an estimate of Ce³⁺'s light (PBEsol ΔSCF and a learned potential's force constants) gives perovskite GdScO3 an estimated Stokes shift of the Ce³⁺ emission of 0.47 eV and an estimated FWHM of each of the two Ce³⁺ emission bands at 300 K of 275 meV. an estimate of Ce³⁺'s light (r2SCAN+U ΔSCF and a learned potential's force constants) predicts that monoclinic SrAlSiN3 (P2_1, monoclinic) has an estimated Stokes shift of the Ce³⁺ emission of 0.50 eV and an estimated FWHM of each of the two Ce³⁺ emission bands at 300 K of 280 meV. an estimate of Ce³⁺'s light (r2SCAN+U ΔSCF and a learned potential's force constants) gives monoclinic Tl3GdI6 (C2, monoclinic) an estimated Stokes shift of the Ce³⁺ emission of 0.07 eV and an estimated FWHM of each of the two Ce³⁺ emission bands at 300 K of 104 meV. an estimate of Ce³⁺'s light (r2SCAN+U ΔSCF and a learned potential's force constants) predicts that monoclinic SrSc4Si5O17 (P2_1/m, monoclinic) has an estimated Stokes shift of the Ce³⁺ emission of 0.72 eV and an estimated FWHM of each of the two Ce³⁺ emission bands at 300 K of 340 meV.